Calculated properties

HISS predicts that a (100) film of InAlO3 (about 10 Å thick (on the ordered crystal's own axes), with Se for the outermost O) has a calculated smallest direct gap of 2.536 eV.

r2SCAN predicts that calcium tellurate (P2/c) has a volume of 13 Å³/atom. Experimentally, CaTeO4 (Pna21) has a volume of 16.87 Å³/atom (293 K, diffraction).

r2SCAN with HSE06 band edges predicts that ScIr on Si(110) (remark: this method failed its lab check) has an electron barrier of 0.30 eV and a hole barrier of 0.81 eV.

r2SCAN+U predicts that BaHo₂CoO₅ (Pnma) (remark: 4f levels left out; 4f moments left out) has a gap slope with pressure of -23.5 meV/GPa, a calculated gap slope with log volume of 3.32 eV, a calculated least direct gap slope with log volume of 3.35 eV, a log moment slope with log volume of 0.03 and a hydrostatic bulk modulus of 141 GPa.